DFT results

Formula, Symmetry, Case, Functional, B0 [GPa], experiment
zinc-blende BP, -, -, PBEsol, 169, bulk modulus = 170 GPa (zincblende)
MoPdSi2, P4/mmm, -, PBEsol, 199, -
HfTi2N3, I4/mmm, -, PBEsol, 286, -
YI3, Cmcm, -, r2SCAN+rVV10, 20, -
HgTe, F-43m, -, PBEsol, 43, bulk modulus = 42.3 GPa (zincblende)
AgInSe2, R-3m, -, r2SCAN+rVV10, 72, "AgInSe2 (chalcopyrite, I-42d): bulk modulus = 42 GPa"
NaHg2, P6/mmm, -, PET-OMAD-S (machine-learned potential), 32, -
zinc-blende GaAs, F-43m, "ε_[110] = -1%, uniaxial", PBEsol, 72, "unstrained GaAs (F-43m): bulk modulus = 75.3 GPa (298 K, adiabatic)"
BeO, P42/mnm, -, r²SCAN, 213, "BeO (P63mc): bulk modulus = 220.1 GPa (298 K, isothermal)"
θ-Al2Cu, I4/mcm, pressurized to 3 GPa, PET-OMAD-S (machine-learned potential), 116, "Al2Cu (I4/mcm) at ambient pressure: bulk modulus = 117 GPa (powder, equation of state fit)"
NaYS2, C2/m, -, r²SCAN, 56, -
CdGeN2, R-3m, -, PET-MAD-S 1.6 (machine-learned potential), 197, -
2H-SiC, P63mc, +3% (0001) biaxial strain, PBEsol, 178, "unstrained SiC (β (cubic), F-43m): bulk modulus = 224 GPa"
BaGdCuSe3, Cmcm, -, r2SCAN+rVV10, 52, -
CrB-type CaSi, -, -, PBEsol, 57, -
ordered Sn0.5Ge0.5Se2, C2/m, -, PET-OMAD-S+D3(BJ) (machine-learned potential), 48, -
Ti3Fe3Ge2Si, P-62m, -, r²SCAN, 149, -
CdHg5S6, C2, -, PET-OMat-S (machine-learned potential), 14, -
YbOsB4, Cmmm, -, r²SCAN, 235, -
Be2TiO4, R-3, -, r²SCAN, 155, -
Al2Sb4O13, C2/m, -, r²SCAN, 182, -
CaPb, Cmcm, -, r²SCAN, 36, -
Ta2V3B4, P-6m2, -, r²SCAN, 279, -
Mo2SbS2, P21/m, -, PBE, 79, -